Calculated properties

Crystal & Space group & System & Method & Remark & Result & observed \\
\hline
Ba$_{3}$Sb$_{2}$As$_{2}$ & Fdd2 & - & r2SCAN with the gap of HSE06, with independent particles & - & imaginary refractive index k of the film at 365 nm 1.43; film RI at 365 nm 2.95 & - \\
melt-quenched amorphous InSnO$_{x}$ (In:Sn = 58:42) & - & - & r2SCAN+rVV10 & a learned potential made the glass & ρ 6.77 g cm⁻³ & - \\
Sc$_{2}$BiNa$_{3}$Se$_{6}$ & C2/m & - & HSE06 & - & calculated band gap 2.80 eV & - \\
lithium nickel oxide & Pmmn & - & r2SCAN+U & - & net magnetic moment μ 0.00 μ_B/atom & - \\
arsenic triselenide & C2/m & Ge incorporated on the As sublattice, most favourable growth environment for this defect, position 4i, (x, y, z) = (0.3, 0, 0.86) & r2SCAN+rVV10 with HSE06 band edges & - & defect formation energy with E$_{F}$ halfway between the VBM and CBM 0.53 eV & - \\
Sr2IrN & P4/mmm & - & HSE06 & - & calculated band gap 0.00 eV & - \\
SnEu$_{2}$S$_{4}$ & Pbam & - & r²SCAN & - & magnitude of m$_{s}$(Eu) with SOC 6.64 Bohr magnetons & - \\
Ba$_{2}$OI$_{2}$ & Ibam & n-type carriers & r2SCAN with spin–orbit coupling & - & maximum PF/τ at 300 K 3.2 ×10¹⁰ W/(m K² s); maximum PF/τ at 600 K 8.8 ×10¹⁰ W/(m K² s); maximum PF/τ at 900 K 16 ×10¹⁰ W/(m K² s) & - \\
cubic perovskite thallium manganese fluoride & - & - & r2SCAN+U & - & mean atomic spin moment of manganese including its induced spin density 5 Bohr magnetons & - \\
NaLi2RhH6 & P-3m1 & - & r²SCAN & - & mean Bader effective charge Q$_{B}$ of Na 0.85 e; mean Bader effective charge Q$_{B}$ of Li 0.89 e; mean Bader effective charge Q$_{B}$ of Rh -0.07 e; mean Bader effective charge Q$_{B}$ of H -0.43 e & - \\
Ba5Ga2Sb & Fmmm & La substituting for Ba (4-fold site), 1 in 20 & SOGGA & - & electronic density of states near the Fermi level (within about 0.4 eV) 0.975 states/eV per atom & - \\
MnNi$_{2}$Te$_{3}$ & P2$_{1}$/m & - & r²SCAN & - & V/N 23.4 Å3/atom & - \\
Pt$_{4}$Pd$_{4}$Co & I4/mmm & - & r²SCAN & metallic, and in good metals electrons carry most of the heat & B/G ratio 2.82; longitudinal sound velocity 4.50 km/s; shear sound velocity 2.21 km/s; mean sound velocity v$_{m}$ 2.48 km/s; Θ$_{D}$ 300 K; lower limit of lattice thermal conductivity 0.82 W/m·K & - \\
SnMg$_{22}$Te$_{24}$ & P1 & - & r2SCAN+rVV10 & - & shear modulus G 13 GPa; modulus of elasticity 34 GPa & - \\
ZnAu$_{3}$Mn & P2$_{1}$/m & - & r2SCAN with spin–orbit coupling & - & anisotropy constant K 1.50 MJ/m³; magnetic anisotropy energy (MAE) 0.77 meV per magnetic atom & - \\
monoclinic AlGaO$_{3}$ & - & holes in the valence band & HSE06 with spin–orbit coupling & - & maximum PF/τ at 300 K 20 ×10¹⁰ W/(m K² s); maximum PF/τ at 600 K 35 ×10¹⁰ W/(m K² s); maximum PF/τ at 900 K 40 ×10¹⁰ W/(m K² s) & - \\
TiInK$_{2}$Cl$_{6}$ & P$\bar{1}$ & - & r2SCAN+U+rVV10 & - & formation energy from the elements -1.84 eV per atom & - \\
γ-gallium selenide & - & - & HSE06 with spin–orbit coupling & - & Seebeck coefficient α at 900 K without doping -142 uV/K & - \\
BaSiN2 & Cmce & Si on N's site, site 8f at 0 0.1 0.42 & r2SCAN with HSE06 band edges & further charges may be stable & zero-phonon transition energy for hole capture by the q = -1 defect 2.09 eV; d$_{FC}$ (hole capture, initial charge state -1) 0.45 eV; average vibrational quantum for hole capture by a center of charge -1 72 meV; lower bound on the Huang–Rhys factor S for hole capture in charge state -1 6.3; classical barrier for nonradiative hole capture in charge state -1 1.48 eV; luminescence band maximum for radiative capture of a hole by the defect with charge -1 1.64 eV & - \\
Fm-3m NiSi2(111) on P-3m1 MgAl2C2(0001) & - & - & r2SCAN+rVV10 & - & closest atomic contact across the interface 1.95 Å; dipole potential step across the interface 1.04 eV & - \\
AgRhMg$_{3}$ & Cmcm & - & r²SCAN & - & unscreened intraband plasma energy 5.76 eV; minimum unscreened plasma energy over polarizations 4.68 eV; lowest plasmon energy 10.98 eV; −Re(ε)/Im(ε) at a wavelength of 633 nm 0.67; total solar absorptance of an opaque surface 31 %; daylight transmittance of a 10 nm film 37 % & - \\
MgSiP2 & Pna21 & interstitial Si, in the growth that favours it most & r2SCAN with HSE06 band edges & - & defect formation energy ΔH$_{D}$,q (q = +2, E$_{F}$ = E$_{V}$) 0.72 eV; defect formation energy ΔH$_{D}$,q (q = +1, E$_{F}$ = E$_{V}$) 2.12 eV; defect formation energy ΔH$_{D}$,q (q = -1, E$_{F}$ = E$_{V}$) 5.12 eV; defect formation energy ΔH$_{D}$,q (q = -2, E$_{F}$ = E$_{V}$) 7.35 eV & - \\
trigonal selenium & P3$_{2}$21 & - & RPBE & it relaxed far from the starting structure & high-frequency dielectric constant 3.60 & electronic permittivity 13.3 (along c, 298 K, crystalline) \\
C$_{9}$H$_{7}$N$_{3}$ & P$\bar{1}$ & - & r2SCAN+rVV10 & - & nearest-neighbour bond length d(C–H) 1.08 Å; nearest-neighbour bond length d(C–N) 1.16 Å; closest C–C contact distance 1.38 Å & - \\
Ba2GeAs2 & P21/c & - & r2SCAN+rVV10 & - & first moment of the normalized barium partial phonon density of states 85 1/cm; first moment of the normalized germanium partial phonon density of states 166 1/cm; first moment of the normalized arsenic partial phonon density of states 131 1/cm & - \\
WInNaF$_{6}$ & P$\bar{3}$1c & - & r2SCAN+U & - & F 2p orbital occupancy per atom 5.6; centre of gravity of the occupied F 2p states with respect to the top of the valence band -5.29 eV & - \\
LaMgZn4 & P6/mmm & - & r²SCAN & - & lanthanum 5d density of states at the Fermi energy per eV per lanthanum atom 1.83; lanthanum 4f density of states at the Fermi energy per eV per lanthanum atom 0.087; zinc 3d density of states at the Fermi energy per eV per zinc atom 0.010 & - \\
cadmium telluride & P6$_{4}$22 & - & r2SCAN+rVV10 & without LO-TO splitting & ω$_{max}$(Γ) 167 1/cm & CdTe (F-43m): highest zone-centre phonon 141 cm⁻¹ (Raman scattering) \\
WYN$_{3}$ & C2/m & - & r2SCAN shifted to the HSE06 gap & - & RI (long-wavelength limit) 2.76; high-frequency dielectric constant 7.61; refractive index at 589 nm 3.05; long-wavelength refractive-index anisotropy 0.500; Δn(589 nm) 0.634; direct optical absorption onset E$_{onset}$ at 1 μm⁻¹ 1.68 eV & - \\
LuBaSi$_{4}$N$_{7}$ & P6$_{3}$mc & - & r²SCAN & - & modulus of the lutetium nuclear quadrupole coupling e²Qq/h 204 MHz; maximum lutetium nuclear quadrupole resonance (NQR) frequency 43.7 MHz & - \\
V$_{2}$YGe$_{2}$ & I4/mmm & - & RPA@r2SCAN & - & formation energy from the elements -0.64 eV per atom & - \\
InIrRuY$_{2}$ & Imm2 & - & r²SCAN & - & ⟨ε$_{2}$^inter⟩ (800–2500 nm) 31 & - \\